Task: estimate the r2SCAN+rVV10 result for monoclinic AcUS$_4$ (C2/c).
Answer: effective mass of electrons 3.80 m₀

Q: What does PBEsol give for Fe6AlGe (P4/mmm)?
A: The spin-resolved plasma frequency (majority channel) is 1.6 eV, the majority-spin DOS at E$_F$ is 0.07 per eV per atom, the e–ph coupling parameter λ$_{maj}$ of majority-spin electrons is 0.056, the transport EPC parameter in the majority spin channel is 0.06, the ħω_p (minority spin) is 2.7 eV and the minority-spin density of states at the Fermi level is 0.39 per eV per atom.

Task: estimate the r2SCAN+rVV10 result for hexagonal Y$_6$RhBi$_2$ (P$\bar{6}$2m).
Answer: density of states at the Fermi level with spin-orbit coupling 0.53 per eV per atom

Q: What does r2SCAN+U give for rhombohedral Cs$_3$Zn$_2$CoF$_9$ (R$\bar{3}$m)?
A: The electron density-of-states effective mass is 3.0 m₀, the effective DOS N$_c$ (T = 300 K) is 1.3e+20 per cm³, the energy separation to the next conduction band of the same spin is 0.45 eV, the ΔE from CBM to opposite-spin CBM is 0.32 eV, the valence band DOS mass is 25 m₀ and the effective density of states for holes at T = 300 K is 3.2e+21 per cm³.

Task: estimate the r²SCAN result for orthorhombic Zn$_2$Sn (Cmcm).
Answer: L* value 93, CIELAB a* (+ red, − green) 0.00, CIELAB b* 0.00 and chroma in the CIE L*a*b* colour space 0.00

Q: What does HISS give for the (101) face of tetragonal Ag$_2$CdI$_4$ (I$\bar{4}$2m) (22.7 Å slab)?
A: The surface IP is 7.14 eV.

Task: estimate the HSE06 result for rhombohedral Al$_4$C$_3$ (uniaxially strained by -1.2% along [11$\bar{2}$0]).
Answer: calculated E$_{gap}$ 2.07 eV
Experiment gives unstrained Al4C3 (R-3m) a band gap of 2.0 eV (approximate value).

Task: estimate the r²SCAN result for monoclinic K$_2$Y$_4$Cu$_4$Se$_9$ (C2/m) (for T = 300 K).
Answer: κ$_L$,a 1.1 W/(m·K), lattice contribution to the b-axis thermal conductivity 2.0 W/(m·K) and lattice part of the thermal conductivity along c 0.99 W/(m·K)

Task: estimate the r2SCAN+U+rVV10 result for monoclinic NaMn$_2$InBr$_6$ (C2/c).
Answer: formation enthalpy -1.17 eV per atom

Q: What does r2SCAN+rVV10 give for tetragonal Ba$_4$MnSb$_4$ (P4$_2$/nmc)?
A: The 5p-projected electron count per Ba site in the occupied bands is 6.0, the centroid of the occupied Ba 5p PDOS (E$_F$ = 0) is -13.27 eV, the 3d-projected electron count per Mn site in the occupied bands is 5.5, the centroid of the occupied Mn 3d PDOS (E$_F$ = 0) is -2.93 eV, the 5s-projected electron count per Sb site in the occupied bands is 1.8 and the centroid of the occupied Sb 5s PDOS (E$_F$ = 0) is -8.14 eV.

Task: estimate the r2SCAN+SOC result for the (110) face of tetragonal Al$_2$SiTe (I$\bar{4}$2d) (6.3 Å slab).
Answer: surface IP 5.17 eV

Q: What does r2SCAN+rVV10 give for WSi$_2$(001) [I4/mmm]/BaTe(100) [Fm$\bar{3}$m] (remark: this method failed a lab check: work of separation)?
A: The interfacial work of separation is 0.891 J/m^2.

Q: What does r2SCAN+rVV10 with HSE06 band edges give for a cobalt atom occupying a gallium lattice site (Co$_{Ga}$) in chalcopyrite AgGaSe$_2$ (I$\bar{4}$2d)?
A: The ZPL energy for electron capture by the 0 charge state is 0.94 eV, the relaxation energy for electron capture in charge state 0 is 0.11 eV, the photoluminescence peak energy for radiative recombination of a conduction-band electron with the defect in charge state 0 is 0.83 eV and the free-to-bound emission linewidth at 300 K (electron capture in charge state 0) is 0.18 eV.

Q: What does r2SCAN+U give for Li2MnSiO4 (Pmn21)?
A: The Bader partial charge averaged over Li sites is 0.89 e, the Bader partial charge averaged over Mn sites is 1.49 e, the Bader partial charge averaged over Si sites is 3.30 e and the Bader partial charge averaged over O sites is -1.64 e.

Task: estimate the r²SCAN result for orthorhombic NiSnSe$_4$ (Imma).
Answer: real part of the dielectric constant at a wavelength of 633 nm 3.2 and imaginary permittivity ε″ at 633 nm 9.9

Task: estimate the r²SCAN result for Ru2VGa (Fm-3m).
Answer: mass density 10.06 g/cm^3, formation energy with respect to competing phases -146 meV per atom, energy of cohesion 5.57 eV per atom and N(E$_F$) 0.13 per eV per atom

Q: What does r²SCAN give for La4O4TeS2 (Amm2)?
A: The phonon thermal conductivity κ$_{ph}$ in the direction where it is highest, from the Boltzmann equation with r2SCAN at 300 K is 6.64 W/(m·K).

Task: estimate the r2SCAN+rVV10 with HSE06 band edges result for Li vacancy in LiAl(NH2)4 (P21/c) (in equilibrium with the phases into which the crystal would decompose) (remark: further charges may be stable).
Answer: ΔE$_f$(q = 0) with the Fermi energy at the VBM 2.67 eV and ΔE$_f$(q = -1) with the Fermi energy at the VBM 4.87 eV

Q: What does HSE06 give for monoclinic Cs$_2$SnSi$_3$As$_6$ (C2/c)?
A: The calculated min. direct gap is 1.36 eV.

Q: What does r²SCAN give for MnP-type FeP (Pnma)?
A: The plasma frequency ω$_p$ is 1.19 eV, the Fermi-surface rms average of v$_F$ is 2.40 ×10⁵ m/s, the interconnect figure of merit ρλ is 94.9 ×10⁻¹⁶ Ω m², the plasma frequency along the direction where it is lowest is 1.04 eV, the plasma frequency along the direction where it is highest is 1.39 eV and the best-axis ρλ is 77.7 ×10⁻¹⁶ Ω m².

Task: estimate the r2SCAN+rVV10 result for PrH$_2$(111) [Fm$\bar{3}$m]/Sr$_2$ZnN$_2$(110) [I4/mmm] (remark: this method failed a lab check: work of separation).
Answer: interfacial work of separation 0.905 J/m^2

Task: estimate the BEEF-vdW result for hcp Tb (P63/mmc).
Answer: polycrystalline shear modulus G 23.8 GPa, orientation-averaged Young's modulus 59.9 GPa, Poisson's ratio (polycrystalline average) 0.256, elastic tensor component C$_{11}$ 69.9 GPa, elastic tensor component C$_{12}$ 22.4 GPa and elastic tensor component C$_{13}$ 25.2 GPa
When it is measured, the shear modulus is 22.1 GPa (α, 298 K), the Young's modulus is 58 GPa, the Poisson's ratio is 0.261 (α, 298 K), the C11 is 67.88 GPa (α, hcp, single crystal, 300 K, adiabatic), the C12 is 25 GPa (single crystal) and the C13 is 22.99 GPa (single crystal, 295 K, ultrasonic pulse superposition).

Task: estimate the r2SCAN+rVV10 result for orthorhombic Sc$_2$S$_2$IBr (Pmm2).
Answer: exfoliation energy 13.3 meV/Å^2, E$_{exf}$ 43 meV per atom and electrostatic potential step across the monolayer 0.16 eV

Q: What does r2SCAN+U give for monoclinic Ba$_3$CaLa$_2$Cu$_6$O$_{13}$ (Cm)?
A: The formation enthalpy is -2.12 eV per atom.

Q: What does HSE06 + spin-orbit coupling give for positive charge carriers (holes) in monoclinic Ca$_3$HfZr$_2$N$_6$ (C2/m)?
A: The maximum power factor divided by relaxation time at 600 K with a Seebeck coefficient magnitude of at least 100 μV/K is 16 ×10¹⁰ W/(m K² s).

Task: estimate the r2SCAN+rVV10 result for the (001) face of monoclinic La$_4$GeAsSe$_2$ (P2/m) (outermost layer a half-occupied layer of AsSe, subsurface 2 La).
Answer: surface energy γ 1.43 J/m^2

Q: What does r²SCAN give for tetragonal La$_2$Rh$_4$Ga$_3$Ge (P$\bar{4}$m2)?
A: The NN Rh–Ga separation is 2.50 Å, the NN Rh–Ge separation is 2.50 Å and the NN La–Rh separation is 3.23 Å.

Task: estimate the r2SCAN+rVV10 result for LaSeF(10$\bar{1}$0) [P6$_3$/mmc]/Ga$_2$O$_3$(100) [C2/m].
Answer: interfacial work of separation 0.514 J/m^2, d$_{min}$ (film–substrate) 1.93 Å and interface dipole Δ -0.0645 eV

Q: What does rev-vdW-DF2 give for trigonal ZrMo$_3$S$_7$Te (P3m1)?
A: The near-Fermi-level density of states (DOS, window half-width ≈ 0.4 eV) is 0.187 states/eV per atom.

Q: What does r2SCAN+rVV10 shifted to the HSE06 gap give for Tl2US3 (P21/m, #11)?
A: The refractive index at 589 nm for light polarized at 22° to a is 2.68, the principal index of refraction at λ = 589 nm with vibration direction 26° from c is 2.80 and the refractive index n along [010] at λ = 589 nm is 3.01.

Task: estimate the r2SCAN+U and HSE06 result for triclinic Co(SO$_4$)F (P$\bar{1}$).
Answer: frequency of the strongest IR mode 1105 cm-1, infrared intensity I$_{IR}$ of the strongest IR-active phonon 1886 km/mol, total infrared intensity 7544 km/mol and wavenumber of the highest-lying longitudinal polar phonon 1253 cm-1

Task: estimate the HSE06 result for SrGeO3 (Pm-3m) (at 10 GPa).
Answer: volume 10.5 Å³/atom
In experiments on SrGeO3 (C2/c) at ambient pressure, the volume is 15.91 Å³/atom (293 K, diffraction).